Computed values

crystal & symmetry & system & method & remark & result & expt. \\
\hline
Ba2BiSbO6 & R-3 & - & DFT-HSE06 & - & density 7.457 g/cm³; mean distance to the nearest neighbour 2.179 Å; lattice constant a 6.066 Å; lattice constant c 14.70 Å; mean distance from the Ba site to its 6 nearest neighbours 2.873 Å & a = 6.059, c = 14.781 Å (diffraction) \\
Li$_{5}$PTe & P4/mmm & - & PET-OMat-S (machine-learned potential) & - & bulk modulus 34 GPa & - \\
Hf2Rh5Al & Pbam & - & DFT-r2SCAN & - & interband ε2 (3 eV) 20; interband ε2 (5 eV) 12 & - \\
LaCoP & I41md & +1.6% biaxial strain in the (001) plane, other dimensions held & DFT-PBEsol & - & density of states within about 0.2 eV of the Fermi level 1.043 states/eV per atom; energy relative to the unstrained cell 7.719 meV/atom; mean in-plane stress, positive in tension 4.062 GPa & - \\
Sn$_{2}$CaBa$_{3}$ & Ibam & evaluated at temperature T = 600 K & DFT-r2SCAN & - & cubic forces at classical thermal displacements percent of harmonic 28; four phonon percent of heat carrying phonons scattering 16; tunnelling percent of conductivity 23 & - \\
Ru$_{2}$Sb$_{3}$P & Pm & evaluated at temperature T = 600 K & DFT-r2SCAN & - & lattice thermal conductivity within one 100 nm grain (a) 4.3 W/(m K); lattice thermal conductivity within one 100 nm grain (b) 6.2 W/(m K); lattice thermal conductivity within one 100 nm grain (c) 4.6 W/(m K) & - \\
ZnGaInO$_{4}$ & P2/m & complex formed by an interstitial F atom and Sn on the In site ($\mathrm{F_{i}}$–$\mathrm{Sn_{In}}$), atomically ordered alloy & DFT-HSE06 & Sn_In–F_i(0) is lower with its parts further apart; Sn_In–F_i can rearrange into a lower defect & net spin moment (charge 0) 0 μB & - \\
ScAgBaTe$_{3}$ & Cmcm & - & r2SCAN+rVV10 & - & hole mass (along a) 0.20 m_e; hole mass (along c) 0.59 m_e; hole mass (along b) 0.86 m_e & - \\
Ru$_{2}$NiTa$_{3}$ & Cmmm & - & DFT-r2SCAN & - & electrons per atom (filled shells, Ta 5d) 3.9; band centre from the Fermi level (filled shells, Ta 5d) -3.20 eV; electrons per atom (filled shells, Ni 3d) 8.8; band centre from the Fermi level (filled shells, Ni 3d) -2.55 eV; electrons per atom (filled shells, Ru 4d) 7.3; band centre from the Fermi level (filled shells, Ru 4d) -3.53 eV & - \\
AlMg$_{2}$CuSe$_{4}$ & I-42m & Zn on the Cu site (ZnCu), under the most favorable growth conditions for the defect & r2SCAN with HSE06 band edges & further charges may be stable & formation energy with Fermi level at valence band top (charge +1) -0.95 eV; formation energy with Fermi level at valence band top (charge -1) 4.26 eV & - \\
Al$_{2}$Sc$_{4}$Y & R-3m & - & DFT-r2SCAN & - & states at the Fermi level 0.84 per eV per atom & - \\
non-crystalline Se$_{46}$Te$_{28}$As$_{26}$ & - & - & r2SCAN+rVV10 & a learned potential made the glass & electronic dielectric constant 11.5; static dielectric constant 22.3 & - \\
AgCdInSe3 & Cm & In vacancy & DFT-HSE06 & further charges may be stable & transition level above valence band (+1/-1) 0.35 eV; transition level below conduction band (+1/-1) 0.39 eV & - \\
Bi$_{2}$LuO$_{4}$Br & P4/mmm & - & DFT-r2SCAN & - & highest polar longitudinal frequency 548 cm-1 & - \\
Hf2CrMn & Fm-3m & - & DFT-r2SCAN & - & volume 16.7 Å³/atom & - \\
In$_{3}$AuIr$_{2}$Y$_{3}$ & P-62m & - & DFT-r2SCAN & - & shear modulus 32.1 GPa; Young's modulus 87.6 GPa; Poisson ratio 0.37; density 10.1 g/cm³; hydrostatic bulk modulus 109 GPa; universal anisotropy index 1.3 & - \\
TiGeO$_{4}$ & Cmmm & gap: own, wavelength: 589, thickness: 500 & r2SCAN with independent particles and r2SCANh's gap, at long wavelengths & - & long-wave refractive index by independent particles 2.225; long-wave birefringence by independent particles 0.161 & - \\
LaRhIn5 & P4/mmm & (001) surface & DFT-r2SCAN & - & surface energy 0.86 J/m2 & - \\
Al$_{2}$Mg$_{3}$N$_{4}$ & C2/c & - & DFT-r2SCAN & - & shear modulus 89.4 GPa; Young's modulus 221 GPa; Poisson ratio 0.24; density 3.13 g/cm³; hydrostatic bulk modulus 132 GPa; universal anisotropy index 1.6 & Al2Mg3N4 (hexagonal): density = 3.05 g/cm³ \\
C$_{6}$H$_{11}$I$_{3}$N$_{2}$ & P-1 & - & r2SCAN+rVV10 & - & energy above hull 172 meV/atom; cohesive energy 4.05 eV/atom; density 2.77 g/cm³; formation energy with spin-orbit coupling -0.144 eV/atom & - \\
Mn$_{5}$V$_{3}$Ti$_{4}$ & Amm2 & - & DFT-r2SCAN & - & mean Bader basin volume (Ti) 11.5 Å³; mean Bader basin volume (V) 14.0 Å³; mean Bader basin volume (Mn) 16.4 Å³ & - \\
PdAu6In & Amm2 & - & DFT-r2SCAN & - & states at the Fermi level 0.33 per eV per atom & - \\
Nb$_{3}$N & Pnma & - & DFT-r2SCAN & - & resistivity times mean free path along worst axis 63.4 ×10⁻¹⁶ Ω m² & - \\
VS & P-6m2 & keeping the TiS lattice & DFT-PBEsol & - & density of states within about 0.2 eV of the Fermi level 0.876 states/eV per atom; mean Fermi velocity 3.105 10⁵ m/s; Drude plasma energy (mean over directions) 4.228 eV; Drude plasma energy (in the basal plane) 3.789 eV; Drude plasma energy (along c) 4.991 eV; resistivity times mean free path, ρλ (mean over directions) 9.698 10⁻¹⁶ Ω m² & - \\